NbVCN (P3m1, #156) by SevenNet-0 (machine-learned potential) => elastic stiffness coefficient c44 70.78 GPa, Poisson's ratio (Voigt–Reuss–Hill average) 0.329, polycrystalline P-wave velocity 7.735 km s⁻¹, transverse sound velocity v_t of the polycrystalline aggregate 3.903 km s⁻¹, θ_D from the mean sound velocity 596.4 K
GaAlSb2 (I-42d) by PET-OMAD-S (machine-learned potential) => elastic stiffness coefficient c44 36.61 GPa, Poisson's ratio (Voigt–Reuss–Hill average) 0.256, theoretical Vickers hardness (H_v, empirical model) 4.243 GPa, polycrystalline P-wave velocity 4.183 km s⁻¹, transverse sound velocity v_t of the polycrystalline aggregate 2.395 km s⁻¹, θ_D from the mean sound velocity 258.3 K; vs lab value: Al0.5Ga0.5Sb (alloy, F-43m): Knoop hardness 335 kgf/mm², or 3.29 GPa (polycrystal)
L12 TiIr3 (Pm-3m, #221) by DFT (LDA) => elastic stiffness coefficient c44 264.3 GPa, Poisson's ratio (Voigt–Reuss–Hill average) 0.263, polycrystalline P-wave velocity 5.682 km s⁻¹, transverse sound velocity v_t of the polycrystalline aggregate 3.223 km s⁻¹, θ_D from the mean sound velocity 444.6 K
L12 ZrIr3 (Pm-3m, #221) by DFT-PBEsol => elastic stiffness coefficient c44 220.9 GPa, Poisson's ratio (Voigt–Reuss–Hill average) 0.264, polycrystalline P-wave velocity 5.364 km s⁻¹, transverse sound velocity v_t of the polycrystalline aggregate 3.036 km s⁻¹, θ_D from the mean sound velocity 405.4 K
rocksalt CaS (Fm-3m, #225), at 1 GPa by DFT-PBEsol => elastic stiffness coefficient c44 33.75 GPa, Poisson's ratio (Voigt–Reuss–Hill average) 0.230, polycrystalline P-wave velocity 6.747 km s⁻¹, transverse sound velocity v_t of the polycrystalline aggregate 3.995 km s⁻¹, θ_D from the mean sound velocity 469.8 K
MgPb2S2Se (I4/mmm, #139) by PET-OMAD-S (machine-learned potential) => elastic stiffness coefficient c44 3.50 GPa, Poisson's ratio (Voigt–Reuss–Hill average) 0.355
sphalerite ZnTe, at 0.5 GPa by DFT-PBEsol => elastic stiffness coefficient c44 32.77 GPa, Poisson's ratio (Voigt–Reuss–Hill average) 0.301, polycrystalline P-wave velocity 3.845 km s⁻¹, transverse sound velocity v_t of the polycrystalline aggregate 2.052 km s⁻¹, θ_D from the mean sound velocity 225.7 K; vs lab value: ZnTe (F-43m): Debye temperature 225 K (from low-temperature elastic constants, on a single crystal); ZnTe (F-43m) at ambient pressure: Poisson's ratio 0.3 (isotropic average of measured elastic constants), longitudinal speed of sound 3.8 km/s (298 K); ZnTe (cubic, F-43m) at ambient pressure: C44 31.15 GPa (single crystal, 298 K, constant E)
CsCl-type TiFe by DFT (LDA) => elastic stiffness coefficient c44 76.09 GPa, Poisson's ratio (Voigt–Reuss–Hill average) 0.303, polycrystalline P-wave velocity 7.126 km s⁻¹, transverse sound velocity v_t of the polycrystalline aggregate 3.788 km s⁻¹, θ_D from the mean sound velocity 550.1 K; vs lab value: C44 74.9 GPa (B2 (CsCl type), ultrasonic resonance and velocity), Debye temperature 529 K (CsCl type, Mossbauer lattice temperature from 78-295 K slope, bare Fe atom mass assumed, 57Fe Mossbauer recoil-free fraction)
MgSnN2 (R3m, #160) by DFT-PBEsol => elastic stiffness coefficient c44 43.96 GPa, Poisson's ratio (Voigt–Reuss–Hill average) 0.302, polycrystalline P-wave velocity 6.241 km s⁻¹, transverse sound velocity v_t of the polycrystalline aggregate 3.321 km s⁻¹, θ_D from the mean sound velocity 457.7 K
HgZnTe2 (P3m1) by DFT-PBEsol => elastic stiffness coefficient c44 14.73 GPa, Poisson's ratio (Voigt–Reuss–Hill average) 0.329, polycrystalline P-wave velocity 3.115 km s⁻¹, transverse sound velocity v_t of the polycrystalline aggregate 1.571 km s⁻¹, θ_D from the mean sound velocity 166.6 K
HgCdSe2 (R3m) by PET-OMAD-S (machine-learned potential) => elastic stiffness coefficient c44 12.54 GPa, Poisson's ratio (Voigt–Reuss–Hill average) 0.369, polycrystalline P-wave velocity 3.198 km s⁻¹, transverse sound velocity v_t of the polycrystalline aggregate 1.457 km s⁻¹, θ_D from the mean sound velocity 160.2 K
Pt (Fm-3m, #225) by DFT-PBEsol => elastic stiffness coefficient c44 76.95 GPa, Poisson's ratio (Voigt–Reuss–Hill average) 0.395, polycrystalline P-wave velocity 4.199 km s⁻¹, transverse sound velocity v_t of the polycrystalline aggregate 1.752 km s⁻¹, θ_D from the mean sound velocity 239.4 K; vs lab value: C44 76.5 GPa (single crystal, 300 K), Poisson's ratio 0.38 (polycrystal, 295 K), longitudinal speed of sound 3.96 km/s (298 K), transverse speed of sound 1.747 km/s (cubic, 0 K), Debye temperature 240 K (compiled low-temperature limit)